{"compound": "BaTlBr₃", "space_group": "Cmcm", "method": "HSE", "calculated energy band gap [eV]": 4.42}
{"compound": "TiCuSr₃O₆", "space_group": "C2/c", "method": "GGA-PBEsol", "mean Ti-site bond distance (CN = 6) [Å]": 1.975}
{"compound": "P63/mmc Ti(10-11) on Fm-3m Li2S(110), fit 3", "method": "r2SCAN+rVV10", "remark": "this method failed a lab check: work of separation", "interfacial work of separation [J/m²]": 1.44}
{"compound": "α-Ti", "method": "r2SCAN+rVV10", "longitudinal sound velocity [km s⁻¹]": 6.43, "speed of sound (shear) [km s⁻¹]": 3.42, "ΘD [K]": 441, "lab value": "longitudinal speed of sound 6.067 km/s (hcp, polycrystal, textured rolled and annealed plate), transverse speed of sound 3125 m/s, or 3.125 km/s (298 K), Debye temperature 420 K (α, calorimetric)"}
{"compound": "ZrSeTe", "space_group": "I212121", "method": "PET-OMat-S (machine-learned potential)", "volume [Å^3/atom]": 38.2}
{"compound": "ZrI₂", "space_group": "P6₃/mmc", "system": "start: HSE06", "method": "G0W0@HSE06", "min. Eg^dir (G0W0, HSE06 start) [eV]": 1.54, "Eg^dir − Eg (HSE06+G0W0) [eV]": 0.74, "lab value": "ZrI2 (α (β-MoTe2 type), P21/m): band gap 0.1 eV (approximate, electrical)"}
{"compound": "rocksalt PbSe", "space_group": "Fm3̄m", "method": "r2SCAN+rVV10", "bulk modulus B [GPa]": 54, "lab value": "bulk modulus 54.1 GPa"}
{"compound": "AgCd₂Fe", "space_group": "P4/mmm", "system": "(001) plane strained biaxially by +2%", "method": "HSE12s", "remark": "doubtful", "lowest zone-center optical phonon frequency (negative if imaginary) [cm^-1]": 73.05}
{"compound": "Ir₂RuNi₂", "space_group": "Immm", "method": "r²SCAN", "Ni–Ir nearest-neighbor distance [Å]": 2.49, "Ni–Ru nearest-neighbor distance [Å]": 2.62}
{"compound": "AsF", "space_group": "P21", "method": "r2SCAN+rVV10", "volume [Å^3/atom]": 19.1}
{"compound": "AgPd₆Rh", "space_group": "C2/m", "method": "r²SCAN", "net magnetic moment μ [μB per atom]": 0.44}
{"compound": "AlBe₃AgCu₅", "space_group": "P4mm", "system": "spin-orbit: if heavy", "method": "r2SCAN with the coupling to phonons", "Sommerfeld constant from r2SCAN with any spin-orbit coupling correction included [mJ/(mol K²)]": 6.41}